ordered Hf₃Te₀.₇₅S₀.₂₅ in P1, +2.4% biaxial strain parallel to (001) by HSE06 => calculated energy gap 0.00 eV
BiBO3 in Cc by r2SCAN => mass density 6.92 g/cm3, E_coh 5.38 eV/atom
Rb2TeBr3Cl3 in Cm by r2SCAN+D3(BJ)-ATM => relative permittivity ε_r (electronic contribution, averaged over directions) 3.441, long-wavelength refractive index n_∞ averaged over polarisation directions 1.855
YBi(AsO₄)₂ in I4̄m2 by r2SCAN => NN As–O separation 1.69 Å, NN Y–O separation 2.34 Å, NN Bi–O separation 2.37 Å
ordered ScIn₀.₅Ga₀.₅ in P4/mmm by r2SCAN => calculated energy gap 0.00 eV
FrNbOBr₄ in C2 by r2SCAN+rVV10 shifted to the HSE06 gap => photon energy at which the direct absorption coefficient reaches 1 μm⁻¹ 2.83 eV, calculated E_onset − E_g 0.04 eV, photon energy at which the direct absorption coefficient reaches 10 μm⁻¹ 2.97 eV, coefficient of direct absorption for 589 nm light 0.00 per μm, ideal solar conversion efficiency of a 0.5 micron thick PV cell without phonon-assisted absorption 6.5 %
Pd₄AuB in C2/c by r2SCAN => (ρλ)_max (worst transport axis) 17.7 ×10⁻¹⁶ Ω m²
antiperovskite Nd₃InC, holes in the valence band by r2SCAN + spin-orbit coupling (remark: The undoped crystal's own electrons and holes change the coefficient by 10 μV/K or more up to 10²¹ per cm³ at 300 K, up to 10²¹ at 600 K and up to 10²¹ at 900 K, and the second set's often at heavier doping and lower temperature too. Those values hang on the overlap, and on giving electrons and holes the same relaxation time. r2SCAN can close a real gap. In the DFT code and without spin-orbit coupling, HSE06 gives these bands no gap) => thermopower at 300 K for a doping level of 1e+18 cm⁻³ 13 μV K⁻¹, thermopower at 300 K for a doping level of 1e+19 cm⁻³ 14 μV K⁻¹, thermopower at 300 K for a doping level of 1e+20 cm⁻³ 20 μV K⁻¹, thermopower at 300 K for a doping level of 1e+21 cm⁻³ 45 μV K⁻¹
ZnGaAlTe₄ in I4̄, (110) slab, half a plane of GaTe₂ termination above Te, from the bulk band edges by HSE06 => surface electron affinity χ 4.15 eV
TaPd₃ in Fmmm by EAM (force field) => mean atomic volume 15.7 Å³ per atom; vs measured: TaPd3 (I4/mmm): volume 15.01 Å³/atom (diffraction)
Sr3PdIn3Ge2 in P-62m by r2SCAN (remark: metallic, and in good metals electrons carry most of the heat) => K/G 1.51, P-wave velocity V_P 3.95 km s⁻¹, v_t 2.34 km s⁻¹, average sound velocity 2.60 km s⁻¹, T_Debye 262 K, amorphous limit of the lattice thermal conductivity 0.55 W/(m K)
SiP2O7 in P63/m, F on O's site, site 12i at 0.06 0.33 0.09 by HSE06 => (-/+) defect level above the top of the valence band 4.46 eV, (-/+) defect level below the bottom of the conduction band 3.72 eV
cerium sesquioxide in Ia3̄ by r2SCAN+U => shear modulus of elasticity 44.8 GPa, Young's modulus (Y) 120 GPa, negative ratio of transverse to axial strain 0.34, mass density 6.16 g/cm3, bulk modulus 122 GPa, A^U 0.13; vs measured: density 6.2 g/cm³ (cubic, 298 K); Ce2O3 (P-3m1): bulk modulus 111 GPa (powder, high-pressure X-ray diffraction)
cadmium sulphide in R3m by r2SCAN+rVV10 => formation energy per atom -0.78 eV/atom; vs measured: CdS (greenockite, P63mc): formation enthalpy -161.9 kJ/mol (298.15 K)
trigonal platinum diselenide (0001)/tantalum nitride (112̄0) [P6̄m2] interface by r2SCAN+rVV10 => work of separation (WoS) 1.75 J m-2, minimum interfacial distance 2.34 Å, Φ(film) − Φ(substrate) 0.31 eV
La₈CuSn₂ in C2/m by r2SCAN => (ρλ)_max (worst transport axis) 43.1 ×10⁻¹⁶ Ω m²